Task: estimate the r2SCAN+U result for CaU(PO4)2 (Pnma).
Answer: magnetisation 0.16 T

Q: What does r2SCAN+U give for LiNi6O6F (I4/mmm)?
A: The nearest neighbours (Ni–O) is 2.07 Å, the nearest neighbours (Li–F) is 2.08 Å and the nearest neighbours (Li–O) is 2.08 Å.

Task: estimate the HSE06 with independent particles, at long wavelengths result for corundum-type In2O3 (R-3c) (wavelength: 320).
Answer: long-wave refractive index by independent particles on HSE06's bands 1.96 and long-wave birefringence by independent particles on HSE06's bands 0.041
Experiment gives In2O3 (Ia-3) a refractive index of 2.1.

Task: estimate the r²SCAN result for Y5Te (Cm).
Answer: nearest neighbours (Y–Te) 3.06 Å and nearest neighbours (Y–Y) 3.36 Å

Task: estimate the r²SCAN result for TiIr7 (Fm-3m).
Answer: density of states within about 0.2 eV of the Fermi level 0.580 states/eV per atom

Q: What does r2SCAN+U give for Cs2PuI5Cl (Cm)?
A: The calculated least direct gap is 0.87 eV and the calculated band gap with spin-orbit coupling is 0.83 eV.

Task: estimate the HSE06 with spin-orbit coupling result for Sb4Se3 (R-3m).
Answer: band gap by HSE06 with spin-orbit coupling 0.08 eV, inversion energy by HSE06 (negative if inverted) -1.23 eV and topological band gap by HSE06 0.08 eV

Task: estimate the HSE06 + SOC result for p-type carriers in Ba4InNbO8 (Cmmm).
Answer: highest power factor over relaxation time (300 K) 14 ×10¹⁰ W/(m K² s), highest power factor over relaxation time (600 K) 27 ×10¹⁰ W/(m K² s) and highest power factor over relaxation time (900 K) 33 ×10¹⁰ W/(m K² s)

Task: estimate the HSE06 result for Ca2TaWO6 (R3).
Answer: sizes of the largest moments within atomic spheres (W) 1.35 μB

Q: What does r²SCAN give for La2Pd3Ag6 (P-62m)?
A: The reflectance (450 nm) is 48 %, the reflectance (550 nm) is 46 %, the reflectance (633 nm) is 55 % and the reflectance (650 nm) is 55 %.

Task: estimate the r2SCANh result for AgIn8GaAl6O24 (Amm2).
Answer: calculated band gap 1.71 eV

Q: What does r2SCAN+rVV10 give for Ba2RhCu2 (R-3m)?
A: The reflectance (450 nm) is 47 %, the reflectance (550 nm) is 41 %, the reflectance (633 nm) is 42 % and the reflectance (650 nm) is 44 %.

Q: What does HSE06 + SOC give for CdSe (cadmium(II) selenide) (R3m)?
A: The undoped Seebeck coefficient (900 K) is -615 μV/K.

Q: What does GGA-PBEsol give for Mg2SnPbS2Se2 (Cm) (uniaxial strain ε = +1% along [001])?
A: The lowest optical phonon at the zone centre (negative if imaginary) is 55.33 cm⁻¹.

Task: estimate the r²SCAN result for Na2Mg(CO3)2 (R-3) (at 300 K).
Answer: median free path (heat carriers) 7.7 nm, median speed (heat carriers) 3.4 km/s and median lifetime (heat carriers) 2.0 ps

Task: estimate the r2SCAN+rVV10 result for C36H42Cr (C2).
Answer: mean Bader basin volume (Cr) 9.7 Å³, mean Bader basin volume (C) 9.7 Å³ and mean Bader basin volume (H) 6.8 Å³

Q: What does r2SCAN and HSE06 give for K2RhF6 (potassium hexafluororhodate(IV)) (P-3m1)?
A: The static dielectric constant is 6.4.

Task: estimate the r²SCAN result for CuSc3O6 (P-31m).
Answer: largest atomic moment 0.95 μB, magnetisation 0.00 T and lead of parallel spins over the best other order -3 meV per magnetic atom

Q: What does r2SCAN+rVV10 give for Ba3Zn2Sb4 (C2/m)?
A: The shear modulus is 22 GPa and the Young's modulus is 55 GPa.

Task: estimate the rVV10 result for wolframite-type zinc tungsten oxide.
Answer: lattice constant a 4.724 Å, lattice constant b 5.812 Å, lattice constant c 4.991 Å and cell angle β 90.55 degrees
As measured, it has a = 4.689 Å (single crystal, 293 K, single-crystal X-ray diffraction, on the paper's own axes).

Task: estimate the r²SCAN result for CaSnO3 (R-3).
Answer: strongest infrared line 440 cm-1, strongest infrared line's intensity 1091 km/mol, total infrared intensity 3327 km/mol and highest polar longitudinal frequency 650 cm-1

Task: estimate the HSE06 + SOC result for the GaAsP (P content 37.5%)/InGaP (In content 56.25%) heterojunction grown on GaAs(001).
Answer: electron barrier from the first layer into the second -0.089 eV, hole barrier from the first layer into the second 0.319 eV, calculated first layer's gap 1.605 eV and calculated second layer's gap 1.835 eV

Task: estimate the r²SCAN result for CrNi2Si3 (Pmc21).
Answer: electrons per atom (filled shells, Cr 3d) 5.6, band centre from the Fermi level (filled shells, Cr 3d) -2.22 eV, electrons per atom (filled shells, Ni 3d) 8.9, band centre from the Fermi level (filled shells, Ni 3d) -2.79 eV, electrons per atom (filled shells, Si 3p) 2.8 and band centre from the Fermi level (filled shells, Si 3p) -4.46 eV

Q: What does LDA give for Ge5Te6 (R-3m)?
A: The density of states within about 0.4 eV of the Fermi level is 0.509 states/eV per atom.

Task: estimate the r²SCAN result for Y4PtAsSe2 (P2/m).
Answer: permittivity at 633 nm (ε1) 5.4 and permittivity at 633 nm (ε2) 2.8

Task: estimate the rSCAN result for CuGaGe (F-43m).
Answer: volume 16.2 Å³/atom

Q: What does r²SCAN give for La4IrPtAu2 (P2/m)?
A: The permittivity at 633 nm (ε1) is -19 and the permittivity at 633 nm (ε2) is 16.

Q: What does r²SCAN give for SrSi2-type barium silicide?
A: The field gradient Vzz (Ba) is 3.08 ×10²¹ V/m², the field gradient's asymmetry (Ba) is 0.00, the quadrupole coupling size (Ba) is 17.6 MHz, the highest NQR line (Ba) is 8.78 MHz, the field gradient Vzz (Si) is -4.79 ×10²¹ V/m² and the field gradient's asymmetry (Si) is 0.00.

Task: estimate the r2SCAN+rVV10 result for RbYS2 (R-3m).
Answer: formation energy -2.18 eV/atom

Task: estimate the MACE-MPA-0 (machine-learned potential) result for Hg5S4Se (R3m) (remark: without LO-TO splitting).
Answer: highest zone-center phonon 257 cm-1

Q: What does HSE06 give for Ag2CdSnSTe3 (Cm) (Cm order with 50% unlike pairs)?
A: The calculated band gap is 0.85 eV.

Task: estimate the r2SCAN+rVV10 result for MgGa2Se4 (magnesium gallium selenide) (R-3m).
Answer: gap slope with pressure 52.6 meV/GPa, calculated gap slope with log volume -1.81 eV, calculated least direct gap slope with log volume -1.81 eV and hydrostatic bulk modulus 34.4 GPa